| Crystal | Space group | Case | Functional | Mean atomic volume [Å³ per atom] | experimental value |
|---|---|---|---|---|---|
| Au<sub>2</sub>CuFeO<sub>6</sub> | C2/c | - | r2SCAN+U | 12 | - |
| AlGaTa<sub>16</sub> | C2/m | at 2.5 gigapascals | DFT-PBEsol | 17 | - |
| CoRuSc<sub>2</sub> | P4/mmm | - | OFR2 | 15 | - |
| AuCu<sub>4</sub>Pd<sub>5</sub> | Amm2 | - | DFT-r2SCAN | 14 | - |
| In<sub>2</sub>N<sub>4</sub>ScY | P4mm | ε_[001] = -2%, uniaxial | DFT-r2SCAN | 13 | - |
| In<sub>4</sub>PdZn | P4/mmm | - | DFT-PBEsol | 22 | - |
| AuCu<sub>2</sub>Pd<sub>6</sub>Sn<sub>3</sub> | Pmmm | (010)-plane biaxial strain: -2.25% | BEEF-vdW | 17 | - |
| Ba<sub>2</sub>O<sub>3</sub>Zn | Immm | ε_[100] = +2%, uniaxial | PBEsol+D3(BJ) | 17 | unstrained Ba2O3Zn (C2/c): volume 17.36 Å³/atom (diffraction) |
| Zr2Pt2GaBi | I-42d | +1% biaxial strain in the (110) plane | PET-OMAD-S (machine-learned potential) | 21 | - |
| CeHg2In3Cl6 | C2/m | - | r2SCAN+U | 33 | - |
| AtO<sub>6</sub>RhSr | P312 | - | DFT-r2SCAN | 15 | - |
| K3LuH2F4 | C2/m | - | PET-MAD-S 1.6 (machine-learned potential) | 19 | - |
| SSeZr | Pmn2<sub>1</sub> | - | r2SCAN+rVV10 | 25 | - |
| Zn<sub>0.625</sub>Mg<sub>0.375</sub>GeO<sub>3</sub> | R-3 | random mixed crystal | DFT-r2SCAN | 10 | - |
| Nb2Se | P4/nmm | - | r2SCAN+rVV10 | 19 | Nb2Se (C2/m): volume 18.51 Å³/atom (diffraction) |
| Ca<sub>6</sub>OY<sub>2</sub> | Fm-3m | - | DFT-HSE06 | 34 | - |
| GeLaNiZn | R3m | - | DFT-r2SCAN | 20 | - |
| Al4PSb3 | R3m | - | DFT-r2SCAN | 27 | - |
| CdIr<sub>2</sub>Y<sub>2</sub> | Immm | - | DFT-PBEsol | 21 | - |
| Al<sub>2</sub>GaLa<sub>2</sub>Sb | P-6m2 | - | PET-MAD-S 1.6 (machine-learned potential) | 26 | - |
| B<sub>2</sub>In<sub>2</sub>N<sub>5</sub>Sc | R3m | - | DFT-r2SCAN | 11 | - |
| IK<sub>4</sub>P | Pnma | - | r2SCAN+rVV10 | 38 | - |
| AgPd<sub>7</sub> | Fm-3m | - | DFT-r2SCAN | 15 | - |
| MgO<sub>4</sub>W | I4<sub>1</sub>/a | - | DFT-r2SCAN | 11 | MgO4W (P2/c): volume 10.98 Å³/atom (diffraction) |